First-principles data

1. monoclinic PdSr2 (C2/m): r2SCAN+rVV10 bulk modulus 23 GPa
2. orthorhombic Ir5Sc6Ge (Immm): r²SCAN width of hyperbolic range 0.00 eV, mean interband ε2 from 800 to 2500 nm 64
3. Ti8Mo2Ir (C2/m): r²SCAN volume 16.1 Å³ per atom
4. monoclinic hafnium oxide, complex of an O vacancy defect and a Hf vacancy defect (Vac_O–Vac_Hf): HSE (remark: v_Hf(-4) may not be converged) binding energy (positive if they attract) (Fermi level at mid-gap) 3.44 eV
5. monoclinic TcCeBaN4 (P2_1/m): HSE sizes of the largest moments within atomic spheres (Ce) 0.93 μB
6. NiZr7Te14 (P3): r²SCAN density 5.91 g/cm³, cohesive energy 4.49 eV/atom, states at Fermi level 0.10 per eV per atom
7. rhombohedral ScKO2 (R-3m), T/K = 300: r²SCAN cubic forces at classical thermal displacements percent of harmonic 16, four phonon percent of heat carrying phonons scattering 7, tunnelling percent of conductivity 2
8. W2Mo2CrC5 (Pm), Amm2 order with 0% unlike pairs: PBEsol+DMFT calculated band gap 0.00 eV
9. rock salt strontium selenide (Fm-3m): HSEsol (remark: without LO-TO splitting) highest zone-center phonon 140 cm⁻¹; vs observed: zone-centre TO phonon = 141 cm⁻¹
10. rhombohedral RhV3Hf2 (R-3m): r²SCAN interband ε2 (3 eV) 16, interband ε2 (5 eV) 8.9
11. wurtzite BP (P63mc): r²SCAN gap slope with pressure -28.0 meV/GPa, calculated gap slope with log volume 4.75 eV, calculated least direct gap slope with log volume -0.07 eV, hydrostatic bulk modulus 170 GPa; vs observed: BP (diamond-like, F-43m): bulk modulus = 174 GPa
12. Mg12In3Al (P4/mmm): r²SCAN width of hyperbolic range 0.00 eV, mean interband ε2 from 800 to 2500 nm 45
13. C5H5N2NaO4 (P-1), holes: r2SCAN + SOC Seebeck coefficient at 900 K (doping 1e+18 per cm³) 750 μV/K, Seebeck coefficient at 900 K (doping 1e+19 per cm³) 552 μV/K, Seebeck coefficient at 900 K (doping 1e+20 per cm³) 354 μV/K, Seebeck coefficient at 900 K (doping 1e+21 per cm³) 159 μV/K
14. tetragonal CuAg4F5(110) surface (I4/m), terminated by half a layer of F, with CuF beneath and, on the other side, terminated by half a layer of F, with Ag beneath: r²SCAN mean surface energy 0.57 J/m², mean tensile surface stress averaged over directions 0.0 N/m
15. orthorhombic AuRu5Y6 (Immm): r²SCAN mean Bader basin volume (Y) 14.5 Å³, mean Bader basin volume (Ru) 25.3 Å³, mean Bader basin volume (Au) 27.1 Å³
16. MnGe(BO3)2 (R-3): r2SCAN+U magnetic moment 0.00 μB per atom
17. orthorhombic PbNa2I4 (Cmmm): r²SCAN lattice constant a 9.139 Å, lattice constant b 13.03 Å, lattice constant c 4.599 Å, density 4.613 g/cm³, mean distance to the nearest neighbour 3.244 Å, shortest distance from Na to its first shell of neighbours 3.242 Å
18. PbMg4SeTe4 (I4/mmm), at 6 GPa: r²SCAN calculated band gap 0.74 eV
19. monoclinic AgPd4Mg (C2/m): r²SCAN interband ε2 (3 eV) 11, interband ε2 (5 eV) 4.5
20. trigonal Nb2ScK3O8 (P-3m1): r²SCAN energy above hull 40 meV/atom, cohesive energy 5.83 eV/atom, density 3.46 g/cm³
21. Mg2InVN4 (Pmn21): r²SCAN (remark: signs depend on the cell's orientation) piezoelectric strain coefficient (d15) 3.1 pC/N, piezoelectric strain coefficient (d24) 4.9 pC/N, piezoelectric strain coefficient (d31) 4.5 pC/N, piezoelectric strain coefficient (d32) 3.3 pC/N, piezoelectric strain coefficient (d33) -8.8 pC/N
22. monoclinic NbGa4O8 (C2/m): r²SCAN bulk over shear modulus 2.24, longitudinal sound speed 6.88 km/s, transverse sound speed 3.64 km/s, mean sound speed 4.07 km/s, Debye temperature 537 K, minimum lattice thermal conductivity 1.5 W/(m K)
23. trigonal Cu2Ni3Co (P-3m1): r²SCAN resistivity times mean free path along worst axis 9.69 ×10⁻¹⁶ Ω m², spin polarisation of current 65 %
24. chalcopyrite BeSiAs2 (I-42d), self-trapped electron: r²SCAN (remark: no self-trapped carrier was found) trapping energy 0.00 eV
25. tetragonal MnCuRbTe2 (I-4m2), +2.4% uniaxial deformation along [001], cell otherwise fixed: DFT-LDA largest spin moment on one atom 4.013 μB
26. Mg2AlSi2 (P-1): r²SCAN field gradient Vzz (Al) -1.06 ×10²¹ V/m², field gradient's asymmetry (Al) 0.53, quadrupole coupling size (Al) 3.76 MHz, highest NQR line (Al) 1.07 MHz
27. NaCl-type erbium arsenide (100) contact on cubic lithium telluride (111): r2SCAN+rVV10 with HSE06 band edges (remark: this method failed a lab check: a barrier's change between two metals on one substrate; 4f levels left out) electron barrier 1.69 eV, hole barrier 1.23 eV
28. tetragonal Al3RuCo2 (P4/mmm): HSE lowest optical phonon at the zone centre (negative if imaginary) 149.4 cm⁻¹
29. tetragonal Hf2Ba3Se7 (I4/mmm): r2SCAN+rVV10 formation energy -1.97 eV per atom
30. phenacite-type zinc germanate, r2SCAN-optimized structure: an optimally tuned hybrid with spin-orbit coupling calculated band gap 5.29 eV; vs observed: band gap = 4.4 eV (powder, diffuse reflectance)
31. tetragonal HfLa2N3 (P4/nmm): r²SCAN surface energy of the lowest termination of the easiest face 1.12 J/m², work function of the lowest termination of the easiest face 2.46 eV
32. tetragonal ErLiO2 (I4_1/amd), electrons: HSE Seebeck coefficient at 300 K (doping 1e+18 per cm³) -394 μV/K, Seebeck coefficient at 300 K (doping 1e+19 per cm³) -204 μV/K, Seebeck coefficient at 300 K (doping 1e+20 per cm³) -64 μV/K